Calculated properties

Formula; Symmetry; Case; Theory; Remark; Result; experiment
PtRhCu2; I-4m2; on the lattice of PtAgCu2; PBEsol; -; "density of states within about 0.2 eV of the Fermi energy 1.243 states/eV per atom; average Fermi velocity 1.913 10⁵ m/s; spin polarization near E_F -16.17 %; maximum spin magnetic moment on a single atom 0.440 μB; orientationally averaged unscreened plasma frequency 3.750 eV; unscreened plasma energy in the basal plane 3.914 eV"; -
rhombohedral platinum tin bromide PtSnBr6; R3; -; rev-vdW-DF2; -; calculated E_g^dir 0.89 eV; -
zinc-blende BP; F-43m; -; PBE; -; calculated VBM–CBM gap 1.23 eV; band gap 2.0 eV (300 K)
rhombohedral cadmium manganese sulfide CdMnS2; R3m; -; r2SCAN+rVV10; -; volume per atom 23.1 Å³ per atom; -
hexagonal U-Ni-Ga compound UNi2Ga; P63/mmc; -; r2SCAN; -; "density 11.05 g cm⁻³; formation energy ΔE_cp relative to the most competing phases 10 meV atom⁻¹; cohesive energy per atom 4.77 eV/atom; total DOS at the Fermi energy 0.72 per eV per atom"; -
orthorhombic B2 Ba1 Be2 O6; Fddd; -; an optimally tuned hybrid (PBE-based); -; "tuned short-range exact-exchange admixture 35.4 %; Wannier function spread (tuning orbital) 1.10 Å²"; -
rhombohedral Ba2 Ge1 O6 Zr1; R-3m; -; r2SCAN; -; "density 6.33 g cm⁻³; formation energy ΔE_cp relative to the most competing phases 17 meV atom⁻¹; cohesive energy per atom 6.10 eV/atom"; -
xenotime-type ScAsO4; -; -; PET-OMAD-S (machine-learned potential); without LO-TO splitting; highest phonon wavenumber at q = 0 (without LO–TO splitting) 877 cm⁻¹; -
trigonal Co2 O6 Sr1 Te1; P-31c; -; r2SCAN+U; -; net magnetic moment μ 0.00 μ_B/atom; -
tetragonal lithium copper vanadium sulfide LiCu2VS4; P-42m; temperature: 300; Boltzmann equation in PET-MAD, on a structure that the potential relaxed and DFT didn't; -; cutoff MFP giving half of the total lattice thermal conductivity at 300 K by the BTE with a machine-learned force field 52.8 nm; -
monoclinic V-Ni-Rh compound V2Ni7Rh; Pm; -; PBE; -; volume per atom 11.6 Å³ per atom; -
Mn3Co2O5; R-3m; -; PBE+U; -; net magnetic moment μ 1.97 μ_B/atom; -
body-centered cubic Nb; -; -; PBEsol; -; "density of states within about 0.4 eV of the Fermi energy 1.337 states/eV per atom; highest phonon frequency at q = 0 for the cell used in the calculation 220.3 cm⁻¹"; -
Li2AuIn; F-43m; -; isotropic Eliashberg theory in PBEsol; -; superconducting critical temperature T_c from the isotropic Eliashberg equations 0.3 K; -
NdNiSb; P63/mmc; -; PBE; -; heat of formation -0.82 eV/atom; -
tetragonal cesium copper beryllium chloride CsCuBeCl4; I-4; -; PBE; -; "density 2.77 g cm⁻³; formation energy ΔE_cp relative to the most competing phases 29 meV atom⁻¹; cohesive energy per atom 3.31 eV/atom"; -